Reported measurements

## Dy2V2O7 (Fd-3m, 88 atoms per cell, X-ray diffraction)
Measured results
conventional cell volume: 1010 Å³

## NH4Br (γ (B25), P4/nmm, 12 atoms per cell, 173 K)
Measured results
conventional cell volume: 132 Å³

## Ti2O3 (corundum type, R-3c, hexagonal axes, Z = 6, 621 K)
Measured results
conventional cell volume: 316 Å³

## MnHg (CsCl type, Pm-3m, Z = 1, powder, 291 K, X-ray diffraction)
Measured results
conventional cell volume: 36 Å³

## Zr6CoSn2 (P-62m, 9 atoms per cell, polycrystal, powder X-ray diffraction)
Measured results
conventional cell volume: 190 Å³

## In2MgTe4 (β-Cu2HgI4 type, I-42m, Z = 2, X-ray diffraction)
Measured results
conventional cell volume: 465 Å³

## SiO2 (R-3, hexagonal axes, 360 atoms per cell, 183 K, diffraction)
Measured results
conventional cell volume: 6830 Å³

## BaAgP (P63/mmc, Z = 2, diffraction)
Measured results
conventional cell volume: 154 Å³